Calculated properties

GGA-PBE run on orthorhombic BiVO₄ (bismuth vanadate) in Cmc2₁ finished: volume = 13.3 Å³/atom; vs measured: BiVO4 (Pbcn): volume 13.44 Å³/atom (diffraction)
r2SCAN+rVV10 run on orthorhombic K₂BeF₄ (potassium tetrafluoroberyllate) in Pnma finished: volume = 13.9 Å³/atom; vs measured: volume 14.41 Å³/atom (diffraction)
GGA-PBEsol run on hexagonal niobium diboride, -0.5% uniaxial deformation along [0001] finished: volume = 9.1 Å³/atom
GGA-PBEsol run on cubic Hg₆ZrMg in Fm3̄m finished: volume = 21.1 Å³/atom
DFT-LDA run on tetragonal Sc₂CdSe₄ in I4̄ finished: volume = 27.1 Å³/atom
GGA-PBEsol run on tetragonal ReMoO₆ in P4mm finished: volume = 13.4 Å³/atom
r2SCAN meta-GGA run on tetragonal Bi₂Rh₂Cs in I4/mmm finished: volume = 29.4 Å³/atom
r2SCAN meta-GGA run on monoclinic Zn₃Mg₂Ge₄P₉ in C2 finished: volume = 20.8 Å³/atom
PET-OMAD-S (machine-learned potential) run on PtAuCu6 in Fm-3m finished: volume = 12.5 Å³/atom
GGA-PBEsol run on monoclinic B₄P₃N in Cm finished: volume = 10.1 Å³/atom
r2SCAN+rVV10 run on hexagonal NaSnBr₃ (sodium tin bromide) in P6₃ finished: volume = 31.6 Å³/atom
r2SCAN meta-GGA run on tetragonal Y₂CH in I4₁/amd finished: volume = 16.5 Å³/atom
AM05 run on α-tin, pressure: 2 GPa finished: volume = 33.7 Å³/atom; vs measured: Sn (Fd-3m) at ambient pressure: volume 34.19 Å³/atom (diffraction)
r2SCAN+U run on triclinic TcMnI₃Br₃ in P1 finished: volume = 35.5 Å³/atom
GGA-PBE run on tetragonal barium tungstate finished: volume = 17.2 Å³/atom
r2SCAN+U run on orthorhombic CoNiKF₆ in Cccm finished: volume = 13.4 Å³/atom
PET-MAD-S 1.6 (machine-learned potential) run on CsCl-type GaRu, pressure: 3 GPa finished: volume = 13.3 Å³/atom; vs measured: GaRu (Pm-3m) at ambient pressure: volume 13.64 Å³/atom (diffraction)
GGA-PBE run on Ta2OsB2 in P4/mbm finished: volume = 12.0 Å³/atom
PET-OMAD-S (machine-learned potential) run on rock-salt barium selenide, pressure: 4 GPa finished: volume = 32.4 Å³/atom; vs measured: BaSe (Fm-3m) at ambient pressure: volume 35.94 Å³/atom (diffraction)